hexagonal Zr3Hf2Si3B in No. 193 by r2SCAN meta-GGA -> volume 17.2 Å³ per atom
trigonal MnRb4SeCl4 in No. 156 by r2SCAN+rVV10 -> volume 32.3 Å³ per atom
tetragonal sodium tin sulfide NaSnS2 in No. 121 by r2SCAN meta-GGA -> volume 22.9 Å³ per atom
tetragonal strontium zinc nitride Sr2ZnN2 in No. 139 by DFT (PBEsol) -> volume 18.5 Å³ per atom [expt.: volume 19.24 Å³/atom (diffraction)]
orthorhombic lanthanum scandium sulfide LaScS3 in No. 62 by r2SCAN+rVV10 -> volume 22.6 Å³ per atom
double perovskite ReCdBa2O6 by r2SCAN meta-GGA -> volume 14.5 Å³ per atom
cubic barium fluoride, at 2 gigapascals by PET-OMAD-S+D3(BJ) (machine-learned potential) -> volume 18.5 Å³ per atom [expt.: BaF2 (Fm-3m) at ambient pressure: volume 19.86 Å³/atom (diffraction)]
rutile-type silica, -1.2% uniaxial strain parallel to [110] by non-SCC DFTB (tight binding) -> volume 7.4 Å³ per atom [expt.: unstrained SiO2 (P42/mnm): volume 7.77 Å³/atom (diffraction)]
BiHgO2Cl in Pnma by r2SCAN+rVV10 -> volume 20.6 Å³ per atom
tetragonal BeB2CN4 in No. 82 by DFT (PBE) -> volume 6.0 Å³ per atom
tetragonal calcium iron phosphide CaFe2P2 in No. 139 by DFT (PBEsol) -> volume 13.8 Å³ per atom [expt.: volume 14.84 Å³/atom (diffraction)]
trigonal ZnCdSSe in No. 156 by PET-OMAD-S (machine-learned potential) -> volume 23.5 Å³ per atom